Simulation summary

Formula, Space group, Case, Method, Remark, Result, measured
PbBi2NiO6, R3, -, r²SCAN+U, -, convex hull distance ΔE_hull 51 meV/atom; mass density 9.30 g/cc; ΔE_f with SOC -1.095 eV atom⁻¹, -
K4IrO5, I4, -, r2SCAN, -, mean local plus induced spin moment per Ir atom 3 Bohr magnetons, -
tetragonal CaSnSe2, #123, -, PBEsol, -, formation energy from the elements -1.25 eV atom⁻¹, -
orthorhombic Y2Co2NiB6, #65, -, r2SCAN, -, "ħω_p (intraband, unscreened) 3.21 eV; minimum Drude plasma frequency over polarization directions 2.81 eV; lowest plasmon energy 18.58 eV; negative of the ratio of the real to the imaginary part of the permittivity at 633 nm 0.17; solar absorptance of an opaque sample 43 %; luminous transmittance of a 10 nm thick film 26 %", -
orthorhombic Ti3SiN, #63, -, r2SCAN, -, Ti 3d partial density of states at the Fermi level per eV per Ti atom 0.67; Si 3p partial density of states at the Fermi level per eV per Si atom 0.13; N 2p partial density of states at the Fermi level per eV per N atom 0.037, -
trigonal Ge6SSe3Te2, #156, +3% (0001) biaxial strain, HSE06, -, cell length a 4.107 Å; lattice parameter c 20.30 Å; mass density 5.374 g/cc; ⟨d_NN⟩ 2.723 Å; shortest bond length from Ge to its first coordination sphere 2.625 Å; relative change in the (0001) interplanar spacing -3.412 %, -
tetragonal AgSc4AlSe8, #111, -, PBEsol, -, C13 21.04 GPa; C33 27.30 GPa; C44 2.31 GPa; Poisson's ratio ν_H in the Hill approximation 0.418; longitudinal wave velocity of the polycrystalline aggregate 2.684 km/s; isotropic aggregate V_S 1.009 km/s, -
orthorhombic Cs5GeSb2As, #62, -, HSE06, -, calculated E_g (direct) 1.06 eV; mass density 4.24 g/cc; decomposition energy (negative if stable) 9 meV/atom, -
monoclinic Gd3VO5(OH)3, #11, -, r²SCAN+U, -, O 2p orbital occupancy per atom 4.9; O 2p-band center vs. VBM (occupied states) -3.92 eV; H 1s orbital occupancy per atom 0.3; H 1s-band center vs. VBM (occupied states) -7.27 eV, -
triclinic N, #2, pressurized to 2 GPa, DSH, -, calculated E_g^dir 13.48 eV, "N2 (Pa-3): optical gap = 8.5 eV (film, 6 K, VUV absorption)"
SrZnV(PO4)2, P-1, -, r²SCAN+U, -, largest atomic magnetic moment 2.23 Bohr magnetons; saturation magnetization 0.00 T; energy gain of the FM state over the most stable alternative spin configuration -45 meV per magnetic atom, -
Sr(SeH)I, P63mc, -, r²SCAN+rVV10, -, H–Se nearest-neighbor distance 1.46 Å; Sr–Se nearest-neighbor distance 3.05 Å; H–I nearest-neighbor distance 3.22 Å, -
hexagonal AuMg5, #189, -, r²SCAN+SOC, -, density of electronic states g(E) within roughly 0.2 eV on either side of the Fermi level 0.250 states/eV per atom, -
tetragonal Sr2GaNbO6, #87, "Ga vacancy, growth conditions most conducive to defect formation", r²SCAN with HSE06 band edges, -, "defect formation energy ΔH_D,q (q = +1, E_F = E_V) 3.82 eV; defect formation energy ΔH_D,q (q = 0, E_F = E_V) 5.37 eV; defect formation energy ΔH_D,q (q = -1, E_F = E_V) 7.17 eV; defect formation energy ΔH_D,q (q = -3, E_F = E_V) 8.90 eV", -
tetragonal YCoSn3, #107, -, r2SCAN, -, formation energy from the elements -0.25 eV atom⁻¹, -
4H-GaSe, -, T = 600 K, r²SCAN+rVV10, -, a-axis κ_ph within one 100 nm crystallite 6.9 W/(m·K); intragrain lattice thermal conductivity along b for a grain size of 100 nm 6.9 W/(m·K); lattice contribution to the thermal conductivity along c within one grain of size 100 nm 0.41 W/(m·K), -
monoclinic Na2Ca3I8, #12, -, r²SCAN+rVV10, -, I 5p orbital occupancy per atom 5.7; I 5p-band center vs. VBM (occupied states) -1.17 eV, -
monoclinic GeTeO5, #4, -, Boltzmann equation in r²SCAN, -, "r2SCAN BTE coherent share of κ_lat at room temperature 5.55 %; lattice thermal conductivity anisotropy ratio κ_max/κ_min at room temperature (BTE, r2SCAN) 2.60; r2SCAN BTE phonon thermal conductivity κ_ph in the direction of poorest heat conduction at room temperature 2.57 W/(m·K); ⟨Γ/ω⟩ (phonon BTE, r2SCAN, 300 K) 1.72 %; average lattice thermal conductivity at room temperature (r2SCAN) 4.31 W/(m·K)", -
orthorhombic PtSnTe, #29, -, r²SCAN+rVV10, -, formation energy from the elements -0.58 eV atom⁻¹, -
rhombohedral Lu2TeH4, #166, -, r2SCAN, -, softest optical mode frequency at q = 0 (negative if unstable) 77.89 cm-1, -
rhombohedral SrZnSi2O6, #148, -, PBEsol, -, static k value 9.7, -
cubic Y2CuZn, #225, -, r2SCAN, -, interband ε_2 at 0.5 eV 41; interband ε_2 at 0.75 eV 32; interband ε_2 at 1 eV 31; interband ε_2 at 1.25 eV 15; interband ε_2 at 1.5 eV 11; interband ε_2 at 2 eV 12, -
cubic perovskite BaMoO3, #221, "double counting: following, bands: pbesol, kelvin: 600", "PBEsol+DMFT at 600 K with no U on the anions, paramagnetic", -, DMFT gap in the paramagnetic phase 0.0 eV; DMFT mass enhancement 1/Z 1.29; Sommerfeld constant per formula unit calculated within DMFT 5.8 mJ/(mol K²); largest dynamically screened local magnetic moment along a single axis in the paramagnetic phase (DMFT) 0.32 Bohr magnetons; maximum DMFT instantaneous local moment √⟨m_z²⟩ 1.72 Bohr magnetons, -
La3Cu3Sb4, I-43d, Zr on La's site, DD-RSH-CAM, -, donor level (0/+) above E_v 0.32 eV; donor level (0/+) below E_c 0.00 eV, -
monoclinic AuAlS2, #15, -, r²SCAN+SOC, -, formation energy from the elements -0.83 eV atom⁻¹, -
trigonal Sr2ZnCoO2Se2, #156, -, r2SCAN, -, "u_rms,∥c(Sr, 298 K) 0.112 Å; rms displacement of Sr perpendicular to c at 298 K 0.091 Å; u_rms,∥c(Zn, 298 K) 0.096 Å; rms displacement of Zn perpendicular to c at 298 K 0.113 Å; u_rms,∥c(Co, 298 K) 0.096 Å; rms displacement of Co perpendicular to c at 298 K 0.098 Å", -
tetragonal CuAl2O4, #141, -, r²SCAN and HSE06, -, wavenumber ν̃ of the most intense IR line 472 cm-1; integrated intensity of the strongest infrared absorption band 2335 km/mol; total intensity of the IR-active modes 6526 km/mol; highest polar LO phonon frequency 859 cm-1, -
KHBr2, I4/mcm, "Se substituting for Br, 1 in 16", r²SCAN+rVV10, -, substitutional energy 2.53 eV, -
La2Pt2Al, C2/c, -, r2SCAN, -, real part ε_1 of the complex permittivity for 633 nm light -6.9; imaginary part of the dielectric function at 633 nm 17, -
rhombohedral PtCu3(11-20) surface, #166, thickness t = 5.3 Å, r2SCAN, -, surface formation energy 1.87 J m-2, -
film of Ti2Pd3 on AlGaN2(10-10), -, -, r²SCAN with HSE06 band edges, this method failed its lab check, barrier height Φ_Bn 1.15 eV; barrier height Φ_Bp 3.03 eV, -
cubic Ga4SbAs3, #215, C replacing Sb, r²SCAN+rVV10 with HSE06 band edges, -, acceptor level (-/0) above E_v 0.03 eV; acceptor level (-/0) below E_c 0.80 eV, -